Calculated properties

Calculations on CoPt3 in Pm-3m, No. 221 with MS2 yield a Co spin moment of 2.22 Bohr magnetons and a Pt spin moment of 0.19 Bohr magnetons. In the lab, CoPt3 (Pm-3m) shows an ordered moment of 1.64 μB (for Co, polarized neutron diffraction) and an ordered moment of 0.26 μB (for Pt, polarized neutron diffraction).
With optB88-vdW, we obtain for Co3Al2Si3O12 in Ia-3d a Co spin moment of 2.55 Bohr magnetons.